Task: estimate the r²SCAN result for Br3Mg3P (Pm).
Answer: softest optical mode frequency at q = 0 (negative if unstable) 40.24 1/cm, average electronic part of the relative permittivity 3.473 and orientationally averaged refractive index in the long-wavelength limit 1.864

Task: estimate the r²SCAN result for Au4BiLa2Sn (P-3m1).
Answer: per-atom electron population of the occupied Bi(6p) states 3.6 and bismuth 6p band centre (filled states only, Fermi level at zero) -2.74 eV

Q: What does PET-OMat-S (machine-learned potential) give for CrRu2 (C2/m) (+2.4% biaxial strain in the (001) plane)?
A: The volume per atom is 13.5 Å³/atom.

Task: estimate the r²SCAN result for Al13Au9La4 (P-6m2).
Answer: enthalpy of formation -0.75 eV per atom

Q: What does HSE give for Al3Nb2Ru (P63/mmc)?
A: The mean density of states in a window of roughly ±0.4 eV centred on E_F is 0.504 states/eV per atom.

Task: estimate the r²SCAN result for FePt9Zr2 (P4/mmm).
Answer: maximum integrated spin magnetization within an atomic sphere 3.68 μ_B

Task: estimate the r²SCAN result for Ca2Au6Si3 (P-62m).
Answer: N_3d(E_F) of Ca in states/(eV·Ca atom) 0.37, N_5d(E_F) of Au in states/(eV·Au atom) 0.12 and N_3p(E_F) of Si in states/(eV·Si atom) 0.59

Q: What does r2SCAN+U give for F6MgPu (C2/m)?
A: The average Bader charge of Mg is 1.80 e, the average Bader charge of Pu is 2.81 e and the average Bader charge of F is -0.77 e.

Task: estimate the r2SCAN+rVV10 result for Cs2I6InSc (Fm-3m).
Answer: E above hull 46 meV/atom, atomisation energy per atom 3.10 eV per atom, density 4.34 g/cm³ and heat of formation with spin-orbit effects included -1.369 eV per atom

Task: estimate the r2SCAN+SOC result for AgHg2InSe4 (Cm) (remark: The undoped crystal's own electrons and holes change the coefficient by 10 μV/K or more up to 10¹⁹ per cm³ at 300 K, up to 10²⁰ at 600 K and up to 10²⁰ at 900 K, and the second set's often at heavier doping and lower temperature too. Those values, of which some even have their sign reversed, hang on the gap, and on giving electrons and holes the same relaxation time. r2SCAN usually makes a gap too narrow. HSE06 gives these bands a gap of 0.23 eV).
Answer: undoped conductivity σ divided by scattering time τ at 300 K 1.1 ×10¹⁸ per Ω m s, undoped conductivity σ divided by scattering time τ at 600 K 2.7 ×10¹⁸ per Ω m s and undoped conductivity σ divided by scattering time τ at 900 K 4.5 ×10¹⁸ per Ω m s

Q: What does r²SCAN give for Cu2Pt7Sr3 (R-3m)?
A: The per-atom electron population of the occupied Pt(5d) states is 9.2, the platinum 5d band centre (filled states only, Fermi level at zero) is -3.12 eV, the per-atom electron population of the occupied Cu(3d) states is 9.8 and the copper 3d band centre (filled states only, Fermi level at zero) is -2.57 eV.

Task: estimate the GGA-PBEsol result for AlGaScZn (Pmmm).
Answer: transverse acoustic velocity v_T in polycrystalline form 3.612 km/s and Debye temperature derived from elastic moduli 468.5 K

Q: What does PET-MAD-S 1.6 (machine-learned potential) give for CuPdSc2 (Fm-3m)?
A: The softest optical mode frequency at q = 0 (negative if unstable) is 74.12 1/cm.

Q: What does r²SCAN give for BaLa2N6Ta2 (I4/mmm)?
A: The total magnetic moment per atom is 0.00 Bohr magnetons per atom.

Q: What does r²SCAN give for NiRh6Ir (C2/m)?
A: The Ni spin moment magnitude (with SOC) is 0.81 μ_B.

Q: What does GGA-PBEsol give for 3C-silicon carbide?
A: The optical dielectric constant is 7.06.
Experimentally, SiC (F-43m) has an electronic permittivity of 6.52.

Q: What does r2SCAN with HSE06 band edges give for the Ga_La defect in rhombohedral lanthanum gallate (at the chemical potential limit most favorable to the defect)?
A: The defect formation energy with E_F halfway between the VBM and CBM is 2.61 eV.

Task: estimate the r2SCAN+U result for AgFeO6Se2 (Pna21).
Answer: total magnetic moment per atom 0.00 Bohr magnetons per atom

Q: What does MS1 give for Nb2PtS6 (C2/m)?
A: The theoretical band gap is 0.00 eV.

Task: estimate the r²SCAN result for filled skutterudite As12NdOs4.
Answer: ε_2 at 3 eV excluding the intraband (Drude) term 18 and ε_2 at 5 eV excluding the intraband (Drude) term 16

Q: What does r2SCAN+DMFT at 600 K with a fixed double counting, paramagnetic give for Mn2Co3Si (P63/mmc) (double counting: fixed, bands: r2scan, kelvin: 600)?
A: The energy gap from paramagnetic DMFT is 0.0 eV, the largest persistent on-site moment along one axis in the paramagnetic DMFT solution is 3.29 μ_B and the largest single-axis instantaneous local moment from dynamical mean-field theory is 3.52 μ_B.

Task: estimate the HISS result for niobium disulphide (R-3m) (-1% [11-20] uniaxial strain).
Answer: theoretical band gap 0.00 eV
As measured, unstrained NbS2 (2H, P63/mmc) has a band gap of 0 eV (a metal, no gap).

Task: estimate the r2SCAN+rVV10 result for P4/mmm TiAl(001) on P-3m1 Ge2As2Te5(0001) (remark: this method failed a lab check: work of separation).
Answer: interfacial work of separation 2.87 J m⁻²

Q: What does r²SCAN give for ordered BaIn0.5Al0.5 (Amm2)?
A: The N_5d(E_F) of Ba in states/(eV·Ba atom) is 0.79, the N_5s(E_F) of In in states/(eV·In atom) is 0.036, the N_5p(E_F) of In in states/(eV·In atom) is 0.83 and the N_3p(E_F) of Al in states/(eV·Al atom) is 0.90.

Q: What does r2SCAN+rVV10 give for amorphous Hf0.77Si0.23OxNy (N/(N+O) = 0.29) (remark: a learned potential made the glass)?
A: The density is 8.337 g/cm³, the Young's modulus E is 141.468 GPa, the ⟨CN_cation⟩ is 5.654, the average distance between bonded atoms is 2.056 Å and the formation energy is -2.921 eV per atom.

Task: estimate the LDA result for CaPPt (P-6m2).
Answer: enthalpy of formation -1.20 eV per atom

Task: estimate the r2SCAN+rVV10 result for C32H30Mn2N2O10 (P-1).
Answer: exfoliation energy 22.6 meV/Å^2, E_exf per atom 33 meV/atom, monolayer E_vac − E_VBM 4.23 eV and electron affinity of the monolayer 3.36 eV

Task: estimate the r²SCAN result for Ca2Pt2Si3 (Cmcm).
Answer: ε_2 at 3 eV excluding the intraband (Drude) term 13 and ε_2 at 5 eV excluding the intraband (Drude) term 7.5

Task: estimate the HSE result for K2Zn3O4 (C2/c).
Answer: optical dielectric constant 3.23, n 1.80, birefringence magnitude 0.042, below-gap reflectance 0.081 and high-frequency polarizability α_∞ 13.3 Å³ per formula unit

Task: estimate the HSE result for ordered La2GeS0.5Se0.5 (Cmmm) (P = 1 GPa).
Answer: theoretical band gap 0.00 eV

Task: estimate the HSE result for Cr2LiO8Sc (I-4m2).
Answer: theoretical smallest direct band-gap energy E_g,dir 3.13 eV and theoretical energy gap including spin-orbit interaction 3.13 eV

Q: What does r2SCAN+rVV10 give for SSnZn (P21)?
A: The density is 4.83 g/cm³ and the formation energy ΔE_cp relative to the most competing phases is 59 meV/atom.